Measured properties

PuBi (Fm-3m, Z = 4, X-ray diffraction) | experimental | unit cell volume 255.8 Å³, or 31.98 Å³ per atom
ThMn2 (C14, P63/mmc, Z = 4) | experimental | unit cell volume 231.8 Å³, or 19.32 Å³ per atom
AlPO4 (C2/c, Z = 24, diffraction) | experimental | unit cell volume 3242 Å³, or 22.51 Å³ per atom
ZrO2 (Fm-3m, 12 atoms per cell, diffraction) | experimental | unit cell volume 136.1 Å³, or 11.34 Å³ per atom
Sr10(PO4)6F2 (apatite, P63/m, 42 atoms per cell, synthetic) | experimental | unit cell volume 594.8 Å³, or 14.16 Å³ per atom
EuVO4 (I41/amd, Z = 4, powder XRD at ambient conditions) | experimental | unit cell volume 333.3 Å³, or 13.89 Å³ per atom
CaS (Fm-3m, 8 atoms per cell, powder, X-ray diffraction) | experimental | unit cell volume 184.6 Å³, or 23.08 Å³ per atom
NiFeGe (MnGeNi type, hexagonal, P63/mmc, Z = 2) | experimental | unit cell volume 70.98 Å³, or 11.83 Å³ per atom
LiH2ClO (Cmcm, 40 atoms per cell, 173 K, diffraction) | experimental | unit cell volume 450.4 Å³, or 11.26 Å³ per atom
C9H10AuN4 (P-1, Z = 2, 173 K, diffraction) | experimental | unit cell volume 513 Å³, or 10.69 Å³ per atom
AgY (CsCl type, Pm-3m, Z = 1, 298 K) | experimental | unit cell volume 47.42 Å³, or 23.71 Å³ per atom
Li2BaSnS4 (tetragonal, I-42m, Z = 2) | experimental | unit cell volume 375.6 Å³, or 23.47 Å³ per atom
NiAl (B2, Pm-3m, Z = 1) | experimental | unit cell volume 23.91 Å³, or 11.96 Å³ per atom
CdF2 (fluorite, Fm-3m, Z = 4) | experimental | unit cell volume 156.5 Å³, or 13.05 Å³ per atom
NaScS2 (α-NaFeO2 type, R-3m, hexagonal axes, Z = 3) | experimental | unit cell volume 240.6 Å³, or 20.05 Å³ per atom
Ba4Tl2Cu2HgO10 (I4/mmm, Z = 2, diffraction) | experimental | unit cell volume 628.3 Å³, or 16.53 Å³ per atom
Ba3LiIr2O9 (P63/mmc, 30 atoms per cell, diffraction) | experimental | unit cell volume 413.9 Å³, or 13.80 Å³ per atom
Nb3Rh (A15, Pm-3n, Z = 2) | experimental | unit cell volume 133.8 Å³, or 16.73 Å³ per atom
K4ZnP2 (R-3m, hexagonal axes, 21 atoms per cell, diffraction) | experimental | unit cell volume 725.2 Å³, or 34.53 Å³ per atom
Co (fcc, Fm-3m, 4 atoms per cell, 300 K) | experimental | unit cell volume 44.36 Å³, or 11.09 Å³ per atom
MgGaMo4O7 (Imma, 52 atoms per cell, diffraction) | experimental | unit cell volume 570.6 Å³, or 10.97 Å³ per atom
Mg3Si2H4O9 (P31m, Z = 1, 293 K, diffraction) | experimental | unit cell volume 179 Å³, or 9.95 Å³ per atom
Nb5Si3 (hexagonal, P63/mcm, Z = 2, stabilized by carbon, nitrogen and boron) | experimental | unit cell volume 256.6 Å³, or 16.04 Å³ per atom
PuOBr (P4/nmm, 6 atoms per cell) | experimental | unit cell volume 122.5 Å³, or 20.41 Å³ per atom